Simulation summary

With r2SCAN meta-GGA, we obtain for O4SiVZn [Imma] a magnetic moment of 0.0 μB/atom.
Calculations on rock-salt SSr (+1.2% uniaxial strain along [111]) with DFT (PBEsol) yield a lattice constant a of 5.987 Å, a density of 3.705 g/cm³, a mean distance to the nearest neighbour of 2.993 Å, a shortest distance from S to its first shell of neighbours of 2.993 Å, a longest distance from S to its first shell of neighbours of 2.993 Å and a mean transverse strain of -0.340 %. Measurements on unstrained SSr (Fm-3m) find a = 6.02 Å (298 K). Measurements on unstrained SSr (cubic, Fm-3m) find a density of 3.7 g/cm³ (288 K).
Calculations on rock-salt CsBr [Fm-3m] with DFT (PBEsol) yield a mean electronic relative permittivity of 2.655, a long-wavelength refractive index (mean over directions) of 1.630 and a birefringence (extraordinary less ordinary index) of 0.000. When CsBr (Pm-3m) is measured, the electronic permittivity is 2.78. When CsBr (cubic, Pm-3m) is measured, the refractive index is 1.6974 (single crystal, at 589 nm, 298 K).
With HSE06 hybrid DFT, we obtain for Cs2F6Zr [Fm-3m] a calculated band gap of 9.4 eV.
Calculations on wurtzite CSi (started as wurtzite) with r2SCAN meta-GGA yield a volume of 10 Å³/atom. When it is measured, the volume is 10.34 Å³/atom (diffraction).
With DFT (PBE), we obtain for AlInO3 [R3m] an electron effective mass of 0.26 m_e.
Calculations on CaPt2As2 [P4/nmm] with r2SCAN meta-GGA yield a volume of 19 Å³/atom.
With the Bethe-Salpeter equation (on r²SCAN's bands), we obtain for KTiO2F [Pmma] a binding energy of the lowest singlet exciton by the Bethe-Salpeter equation of 0.784 eV, a height of the first bright exciton above the lowest singlet of 503 meV, a separation of the lowest singlet from the first that isn't dark of 46 meV, a total oscillator strength of the first bright exciton of 1.63 per nm³, a best-polarised oscillator strength of the first bright exciton of 4.9 per nm³ and a height of the lowest singlet exciton above the lowest triplet of 5.5 meV.
With DFT (PBE), we obtain for a (10-10) surface slab of GaN (about 11 Å thick, with Al for the outermost Ga) an ionization potential of 5.4 eV.
Calculations on CuAgAl2S4 [I-4] with DFT-LDA yield a hole mass (harmonic mean over directions) of 0.704 m_e, a shear modulus (Hill average) of 29.84 GPa, a Young's modulus (Hill average) of 80.65 GPa, a highest zone-centre vibration of the computed cell of 457.2 cm⁻¹, an energy of mixing from CuAlS2 and AgAlS2 in the I-42d structure of 9.304 meV/atom and a Poisson's ratio (Hill average) of 0.351.
With r2SCAN meta-GGA, we obtain for titanite-type CaGeO5Ti [P21/c] a volume of 12 Å³/atom.
With DFT (PBE), we obtain for Au2GaIn3Mg3 [I4mm] a bulk modulus of 48 GPa.
With r2SCAN meta-GGA, we obtain for AgCs2F6 [I4/mmm] a mass that the first step gives off as F2 of 3.9 %.
With r2SCAN meta-GGA, we obtain for Al3Cd3Nb3Zr5 [Pmm2] a formation energy of -0.2 eV/atom.
Calculations on Pd2Th2Y [R-3] with r2SCAN meta-GGA yield a formation energy of -0.6 eV/atom.
With r2SCAN meta-GGA, we obtain for BaGe2Mo2 [I4/mmm] a volume of 22 Å³/atom.
Calculations on zinc-blende SZn (+0.75% uniaxial strain along [111]) with Stillinger-Weber (force field) yield an energy relative to the unstrained cell of 0.224 meV/atom and a uniaxial stress, positive in tension of 0.357 GPa.
Calculations on AgMo3 [Pm-3n] with PET-OMat-S (machine-learned potential) yield a longitudinal speed of sound in a polycrystal of 5.084 km/s, a transverse speed of sound in a polycrystal of 2.017 km/s and an elastic Debye temperature of 269.9 K.
Calculations on MgO2Zn [P3m1] with r2SCAN meta-GGA yield an electron effective mass of 0.28 m_e.
With HSE06 hybrid DFT, we obtain for InNaSe2 [R-3m] a calculated band gap of 1.9 eV.
Calculations on Ga2S2Se [Imm2] with r2SCAN meta-GGA yield an electronic permittivity by r2SCAN of 6.02.
Calculations on Ca2LaOsO6 [Pc] with r2SCAN meta-GGA yield a volume of 13 Å³/atom.
Calculations on Ac2C2N4O [C2/c] with DFT (PBE) yield a volume of 15 Å³/atom.
Calculations on AlO4P [I-4] (at 12 GPa) with DFT-LDA yield a calculated band gap of 6.2 eV. In experiments on AlO4P (phase not stated) at ambient pressure, the optical gap is 8.1 eV.
With DFT (PBEsol), we obtain for B2NAs [P-4m2] a lowest optical phonon at the zone centre (negative if imaginary) of 305.9 cm⁻¹.
Calculations on rock-salt SrTe [Fm-3m] with DFT (PBEsol) yield an electron effective mass of 0.33 m_e.
Calculations on a sheet of Mo4ReS10 [Cm] (2 layers) with PBE+D3(BJ) yield a cleavage energy of 0.6 J/m2.
Calculations on B2CLaRh2 [I4/mmm] with r2SCAN meta-GGA yield a density of 8.08 g/cm³, an energy above competing phases of -19 meV/atom, a cohesive energy of 6.47 eV/atom and a states at Fermi level of 0.33 per eV per atom.
With r2SCAN meta-GGA, we obtain for Zr2SbP [P63/mmc] a width of the hyperbolic range of photon energy of 0.00 eV, a chroma C* of 1, a lightness L* of 73, a redness a* of 0.00, a yellowness b* of 1 and a least plasma energy over polarisations of 2.30 eV.
With PBEsol, harmonic, we obtain for BePtSi3 [P3m1] a lowest optical phonon at Γ (negative if imaginary) by PBEsol of 49 cm⁻¹, a highest phonon at Γ without the LO shift by PBEsol of 532 cm⁻¹, a lowest phonon among the waves that double the cell (negative if imaginary) by PBEsol of 7 cm⁻¹, a most imaginary phonon (negative, or 0 if there is none) by PBEsol of 0 cm⁻¹, a top of the phonon spectrum by PBEsol of 544 cm⁻¹ and a mean phonon frequency by PBEsol of 279 cm⁻¹.
With BLYP, we obtain for rock-salt CZr (+1.5% biaxial strain in the (001) plane) a resistivity times mean free path, ρλ (along c) of 35.19 10⁻¹⁶ Ω m², an energy relative to the unstrained cell of 8.158 meV/atom and a mean in-plane stress, positive in tension of 6.330 GPa.
Calculations on IrLi2Tl [Fm-3m] with r2SCAN meta-GGA yield a formation energy of -0.1 eV/atom.